Calculated properties

As measured, unstrained Mg2Si (Fm-3m) has a volume of 21.34 Å³/atom (diffraction). When magnesium silicide (Mg2Si) (Fm-3m, cubic) (under uniaxial strain of +2.4% in the [111] direction) is calculated with PET-MAD-S 1.6 (machine-learned potential), the cell volume per atom is 21.5 A^3/atom.

We ran GGA-PBEsol on argyrodite Li6PSe5Cl and found that its cell volume per atom is 23.5 A^3/atom.